Within HSE06, trigonal tellurium [#152] is found to have a calculated band gap of 0.60 eV. In the lab, it shows a band gap of 0.33 eV.
Within HSE06, monoclinic GeTa2O6 [#15] is found to have a calculated band gap of 3.42 eV.
Within HSE06, Na2Bi2US6 [C2/m] is found to have a calculated band gap of 2.56 eV.
orthorhombic ScUS3 [#63] was studied in r2SCAN, where its calculated band gap equals 0.23 eV.
NaLaSeS [R3m] was studied in HSE06, where its calculated band gap equals 3.07 eV.
Within LDA (VWN), the (110) surface of MgZrIrAl [F-43m] (11.3 Å film) is found to have a calculated band gap of 0.00 eV.
Within vdW-DF-cx, orthorhombic ZrMoSi [#62] (biaxial ε_∥ = +1.5%, (001) plane) is found to have a calculated band gap of 0.00 eV.
Within r2SCAN, triclinic Pd13Sb2 [#2] is found to have a calculated band gap of 0.00 eV.
monoclinic CaAg2InF8 [#10] was studied in HSE06, where its calculated band gap equals 0.34 eV.
Within PBEsol, monoclinic Au3Sn4 [#12] is found to have a calculated band gap of 0.00 eV.
Within HSE06, cubic ZrNiPb [#216] is found to have a calculated band gap of 0.41 eV.
triclinic RbKMnS3 [#2] was studied in HSE06, where its calculated band gap equals 1.16 eV.